Calculated properties

Formula & Symmetry & Case & Theory & Remark & Result & measured \\
\hline
YAg3Ti4O12 & Im-3 & - & DFT-r2SCAN & metallic, and in good metals electrons carry most of the heat & ratio of bulk to shear moduli (K/G) 2.37; longitudinal sound velocity v_L 7.44 km/s; transverse sound velocity 3.87 km/s; average elastic wave velocity v_m 4.33 km/s; θ_D 580 K; κ_min 1.7 W/m-K & - \\
trigonal Sc2GeTe & P3m1 & ordering with P3m1 symmetry, 38% of pairs unlike & DFT-r2SCAN & - & ΔH_f -1.08 eV atom⁻¹ & - \\
orthorhombic Nb-Ni compound Nb5Ni & Cmmm & +2% (001) biaxial strain & DFT-PBEsol & - & lowest zone-centre optic mode frequency (negative when imaginary) 99.98 1/cm & - \\
rhombohedral scandium oxide (Sc2O3) & R-3c & - & DFT-r2SCAN & - & static dielectric constant 19.0 & Sc2O3 (Ia-3): static permittivity = 14 \\
Ca2AgAuO4 & C2/m & - & DFT-HSE06 & doubtful & directional harmonic mean hole mass ⟨1/m_h*⟩⁻¹ 0.868 m_0 & - \\
hexagonal vanadium zinc carbide (V6Zn2C) & P-62m & - & DFT-r2SCAN & metallic, and in good metals electrons carry most of the heat & ratio of bulk to shear moduli (K/G) 2.09; longitudinal sound velocity v_L 6.62 km/s; transverse sound velocity 3.58 km/s; average elastic wave velocity v_m 3.99 km/s; θ_D 513 K; κ_min 1.4 W/m-K & - \\
monoclinic Na4MgTeO6 & C2 & Na_Mg defect & r2SCAN with HSE06 band edges & further charges may be stable & (0/-1) CTL above the VBM 1.80 eV; (0/-1) CTL below the CBM 2.80 eV & - \\
trigonal scandium boride (Sc2B) & P-3m1 & - & DFT-r2SCAN & the magnetic order is undecided & magnetic moment 0.20 Bohr magnetons per atom & - \\